DFT results

## silicon diselenide (SiSe2) (I-42d), selenium vacancy (VSe)
hybrid DFT (HSE06) results
(2+/0) CTL above the VBM: 0.68 eV
(2+/0) CTL below the CBM: 2.60 eV
(0/-) CTL above the VBM: 2.51 eV
(0/-) CTL below the CBM: 0.76 eV
(-/2-) CTL above the VBM: 2.68 eV
(-/2-) CTL below the CBM: 0.59 eV

## Magnéli phase V5O9, structure from r2SCAN with a Hubbard U correction
r²SCAN with its own U and V results
calculated band gap E_g: 2.1 eV
expt.: band gap 0.2 eV

## MgCaSb2(100) (Pmmn), film thickness 8.7 Å
DFT (PBEsol) results
surface energy σ: 0.7 J/m^2

## PmFrSe2 (R-3m)
r²SCAN+rVV10 results
remark: 4f levels left out
energy above the convex hull: 0.0 meV atom⁻¹
ρ_calc: 6.33 g/cm3
DFT+SOC formation energy: -1.988 eV/atom

## AgRh7 (Fm-3m)
GFN1-xTB (tight binding) results
isotropic aggregate V_P: 4.571 km s⁻¹
transverse elastic wave velocity in the polycrystal: 2.033 km s⁻¹
elastic-constant Debye temperature T_D: 278.1 K

## ordered ZnTe0.5Se0.5 (P-4m2)
HSE06 + spin-orbit coupling results
intrinsic thermopower at 900 K: -571 μV/K

## Ni2Fe7 (P-3m1), ε_biax = +2.4% in the (0001) plane
PBEsol+DMFT results
largest lasting magnetic moment of any d shell in the paramagnetic regime: 2.142 μ_B
largest equal-time local magnetic moment of any d shell: 2.531 μ_B

## LiNbO2 (P63/mmc), interstitial H
r²SCAN with HSE06 band edges results
luminescence band width at 300 K for capture of a hole by the defect with charge 0: 0.42 eV

## CrTl2F5 (P4/mmm)
hybrid DFT (HSE06) results
max abs(m) in Cr atomic spheres: 2.41 μ_B

## tetragonal zinc fluoride
r²SCAN+D4 results
isotropic modulus of rigidity: 36.3 GPa
isotropic Young's modulus: 98.8 GPa
ν (polycrystalline): 0.362
C11: 132 GPa
C12: 109 GPa
C13: 99.3 GPa
expt.: shear modulus 39.37 GPa (rutile, 296 K, Hill average from single-crystal elastic constants, ultrasonic pulse), Poisson's ratio 0.334 (rutile, 296 K, Hill average from single-crystal elastic constants, ultrasonic pulse), C11 125.5 GPa, C12 91.8 GPa, C13 83 GPa

## cadmium germanium phosphide chalcopyrite, germanium self-interstitial (Ge_i)
r²SCAN with HSE06 band edges results
remark: further charges may be stable
E_ZPL (electron capture, initial charge +1): 0.86 eV
reorganisation energy λ for electron capture by a centre of charge +1: 0.19 eV
average phonon energy ⟨ħω⟩ for electron trapping at a defect of charge +1: 25 meV
classical electron capture barrier for charge state +1: 0.58 eV
emission peak energy for radiative electron capture in charge state +1: 0.67 eV
free-to-bound emission linewidth at 300 K (electron capture in charge state +1): 0.24 eV

## Ni3Zr (R-3m)
DFT (r2SCAN) results
per-atom electron population of the occupied Zr(4d) states: 3.2
Zr 4d-band center vs. E_F (occupied states): -3.23 eV
per-atom electron population of the occupied Ni(3d) states: 8.9
Ni 3d-band center vs. E_F (occupied states): -2.28 eV

## Zn2Ag2Ba3P4 (P-3m1)
r²SCAN+rVV10 results
remark: may be too low, without LO-TO splitting
phonon cutoff frequency: 310 cm-1

## GaCu4Ca2Ge3 (P-4m2)
DFT (r2SCAN) results
ħω_p (intraband, unscreened): 5.89 eV
lowest bare plasma energy over all polarisations: 5.43 eV
lowest plasmon frequency: 14.17 eV
plasmonic figure of merit −ε′/ε″ at 633 nm: 0.73
percentage of solar radiation absorbed by an opaque slab: 34 %
visible light transmission (VLT) through a 10 nm film: 40 %

## AlMo6Ti2 (C2/m)
DFT (r2SCAN) results
per-atom electron population of the occupied Ti(3d) states: 2.8
Ti 3d-band center vs. E_F (occupied states): -1.75 eV
per-atom electron population of the occupied Mo(4d) states: 5.3
Mo 4d-band center vs. E_F (occupied states): -2.39 eV
per-atom electron population of the occupied Al(3p) states: 2.3
Al 3p-band center vs. E_F (occupied states): -2.96 eV

## VTi3Hf2N6 (P-3m1)
DFT (PBEsol) results
C33: 483.2 GPa
C44: 218.7 GPa
ν_VRH: 0.247
isotropic aggregate V_P: 7.693 km s⁻¹
transverse elastic wave velocity in the polycrystal: 4.459 km s⁻¹
elastic-constant Debye temperature T_D: 686.7 K

## TiHfBS (P-3m1)
r²SCAN+SOC results
calculated band gap E_g: 0.0 eV

## lithium strontium phosphate (LiSrPO4) (P61)
hybrid DFT (HSE06) results
calculated minimum direct energy gap: 7.13 eV
calculated band gap including spin-orbit coupling: 7.06 eV

## AuRu4Ta (F-43m)
MACE-MPA-0 (machine-learned potential) results
heat of formation: 0.2 eV/atom

## ZnHgPt (I4mm)
r²SCAN+rVV10, from the Fermi surface results
direction-averaged plasma frequency: 6.82 eV

## RuBaP (P4/nmm)
MACE-MPA-0 (machine-learned potential) results
C44: 2.65 GPa
ν_VRH: 0.290

## Au2Yb (I4/mmm)
DFT (r2SCAN) results
atomic volume: 21 Å³ per atom
expt.: volume 19.54 Å³/atom (diffraction)

## Ca3IrO6 (P21/c), (001) surface, ending in O over O and CaIr, from the bulk band edges
hybrid DFT (HSE06) results
surface EA: 4.2 eV

## EuLiCs2Br6 (Fm-3m), 151Eu Mössbauer spectrum
r²SCAN+rVV10 results
Eu isomer shift relative to EuF3: -1.2 mm/s

## barium tetragermanate-type BaSi4O9 (P321)
GW (G0W0 from r²SCAN) results
calculated minimum direct energy gap: 7.85 eV
Z_VBM: 0.81
quasi-particle pole strength at the conduction band bottom: 0.87
calculated band gap including spin-orbit coupling: 7.85 eV
calculated smallest same-k valence-to-conduction gap with SOC: 7.85 eV

## CsMnS3C3N3 (P21/c)
DFT (r2SCAN) results
bulk modulus B: 14 GPa

## hafnium ditelluride (HfTe2) (P63mc), neutral tellurium self-interstitial (Te_i), 24 atoms/cell
r²SCAN+D3(BJ) results
electronic DOS in a window of about ±0.4 eV centered on the Fermi energy: 0.359 states/eV per atom

## Pb2InTaO6 (C2/m)
DFT (r2SCAN) results
minimum Ta–O interatomic distance: 1.98 Å
minimum In–O interatomic distance: 2.16 Å
minimum Pb–O interatomic distance: 2.58 Å

## PrSbO4 (P21/c)
r²SCAN shifted to the HSE06 gap results
remark: 4f levels left out
lowest photon energy with direct absorption coefficient α_dir ≥ 1 μm⁻¹: 4.36 eV
calculated energy difference ΔE (absorption onset minus band gap): 0.28 eV
lowest photon energy with direct absorption coefficient α_dir ≥ 10 μm⁻¹: 5.12 eV
α_direct at λ = 589 nm: 0.00 per μm
ideal solar cell efficiency for a 0.5 μm thick absorber with direct absorption only: 0.0 %

## SnCaF4 (P4/mmm)
r²SCAN + spin-orbit coupling results
hole-band spin splitting: 0.00 meV
spin-splitting parameter α of the valence band: 0.00 eV Å
spin splitting of the conduction band: 0.00 meV
CB spin-splitting coefficient α: 0.00 eV Å

## Sc5As4Te (Immm)
DFT (r2SCAN) results
bulk modulus B: 86 GPa

## ordered In0.75Ga0.25 (P4/mmm)
DFT (r2SCAN) results
elastic modulus c11: 58.5 GPa
elastic modulus c12: 33.9 GPa
elastic modulus c13: 43.8 GPa
elastic modulus c33: 42.7 GPa
elastic modulus c44: 1.6 GPa
elastic modulus c66: 4.1 GPa